- TaTiN (P3m1): PBE volume 13.0 Å³ per atom
- half-Heusler SnAuMg: r2SCAN volume 22.2 Å³ per atom; vs lab value: volume 21.95 Å³/atom (diffraction)
- TaHfC (R3m): r2SCAN volume 15.0 Å³ per atom
- Al (Fm-3m), +0.75% biaxial strain in the (001) plane: PBE+D4 (remark: doubtful: the k-mesh, or the interpolation on it, may be too coarse) volume 16.0 Å³ per atom; vs lab value: unstrained Al (Fm-3m): volume 16.60 Å³/atom (diffraction)
- CoMgLa2 (Pnma): r2SCAN volume 26.0 Å³ per atom
- H2O4Cl2S (Cm): r2SCAN+D4 volume 14.5 Å³ per atom
- ordered Nb0.5Ta0.5N (P-3m1): PBEsol volume 10.6 Å³ per atom
- NaMnO2 (Cmcm): r2SCAN+U+rVV10 volume 10.7 Å³ per atom; vs lab value: NaMnO2 (C2/m): volume 10.70 Å³/atom (diffraction)
- TiAl3-type Pd3In: r2SCAN volume 16.0 Å³ per atom
- SnSrS3 (Pnma): r2SCAN+rVV10 volume 22.6 Å³ per atom
- NbNaS2 (P63/mmc), -1.5% strain applied along the [0001] axis: PBEsol volume 17.3 Å³ per atom; vs lab value: unstrained NbNaS2 (P63/mmc): volume 17.81 Å³/atom (diffraction)
- Al2InP2As (I-4m2), biaxially strained by +1.5% in the (001) plane: PBEsol+D3 volume 23.1 Å³ per atom